{"formula": "NdGa2Ni (Cmmm, 16 atoms per cell, diffraction)", "source": "measured", "conventional cell volume [Å³]": 304.3}
{"formula": "VH14C2N2O2F4 (P-1, 50 atoms per cell, 125 K, diffraction)", "source": "measured", "conventional cell volume [Å³]": 413.3}